Calculated properties

formula & symmetry & system & functional & result & measured \\
\hline
RhPt$_9$Al$_2$ & P4/mmm, no. 123 & - & r²SCAN & volume scaling exponent of the magnetic moment 2.95; bulk modulus 250 GPa & - \\
Fe$_4$Rh$_3$ & R$\bar{3}$m, no. 166 & (11$\bar{2}$0) slab & r²SCAN & workfunction 4.74 eV & - \\
Tl$_3$Al$_2$(PO$_4$)$_3$ & Pnma, no. 62 & - & r²SCAN & electron effective mass 0.83 m₀ & - \\
Pt2CuAu & C2/m & - & r²SCAN & B$_0$ 214 GPa & - \\
CsHgBr$_3$ & C2/c, no. 15 & - & r2SCAN+rVV10 & density of states effective mass for electrons 0.48 m₀; N$_C$ (300 K) 8.5e+18 per cm³; energy distance from the lowest conduction band to the next 1.07 eV; hole effective mass 2.0 m₀; DOS effective mass m*$_{DOS}$ (holes) 2.3 m₀; VB effective density of states at 300 K 8.7e+19 per cm³ & - \\
Ga & Cmcm & (010) surface, 16.0 Å film & GGA-PBEsol & workfunction 4.37 eV & Ga (Cmce): work function = 4.2 eV \\
Sr$_2$ScPt$_4$Zn$_3$ & C222, no. 21 & - & r2SCAN+D3(BJ) & near-Fermi-level density of states (DOS, window half-width ≈ 0.4 eV) 0.412 states/eV per atom & - \\
MgGaRhO$_4$ & P4$_1$22, no. 91 & - & HSE & computed band-gap energy 3.14 eV & - \\